Simulation summary

At the PBEsol level, AlNi (space group #166) (remark: without LO-TO splitting) shows a top optical phonon of 356 cm-1.
At the PBEsol level, zinc-blende CdTe (-1% biaxial strain in the (001) plane) (remark: without LO-TO splitting) shows a top optical phonon of 145 cm-1. Experiment gives unstrained CdTe (F-43m) a highest zone-centre phonon of 141 cm⁻¹ (Raman scattering).